[r2SCAN+rVV10] Bi2ScNaCs2 in Ibam: magnitude of e²qQ/h at the Na site = 1.97 MHz, highest NQR transition frequency for Na = 1.13 MHz, scandium electric field gradient (Vzz) = -1.98 ×10²¹ V/m², η of the EFG at Sc = 0.38, magnitude of e²qQ/h at the Sc site = 10.5 MHz, highest NQR transition frequency for Sc = 2.22 MHz
[DFT (PBEsol)] CaFe2O4-type In2SrO4, -1% biaxial strain in the (010) plane: static dielectric constant κ = 14 [experimental value: unstrained In2SrO4 (Pnma): static permittivity 11.2 (polycrystal, infrared reflectivity)]
[DFT (r2SCAN)] Pb2CuNpO8 in C2/m: convex hull distance ΔE_hull = 63 meV/atom, E_coh per atom = 4.62 eV atom⁻¹, volumetric mass density = 8.55 g/cc, spin-orbit-corrected formation energy per atom = -1.542 eV atom⁻¹
[r2SCAN+U] Mn2Te3O8 in C2/c: nearest-neighbour bond length d(Te–O) = 1.87 angstrom, nearest-neighbour bond length d(Mn–O) = 2.09 angstrom
[DFT (r2SCAN)] Ca2GeSi2 in C2/m: Re εr at 633 nm wavelength = 4.0, imaginary part of the dielectric constant at a wavelength of 633 nm = 13
[SevenNet-l3i5 (machine-learned potential)] L10 FeNi in P4/mmm, Mn replacing Fe, 1 in 16: substitution energy = 0.1 eV
[DFT (r2SCAN)] Y2PtAu3 in Pmm2: worst-axis ρ0λ = 19.3 ×10⁻¹⁶ Ω m²
[DFT (r2SCAN)] RhRuHfMg in F-43m: nearest-neighbour bond length d(Hf–Ru) = 2.74 angstrom, nearest-neighbour bond length d(Mg–Rh) = 2.74 angstrom, nearest-neighbour bond length d(Mg–Ru) = 2.74 angstrom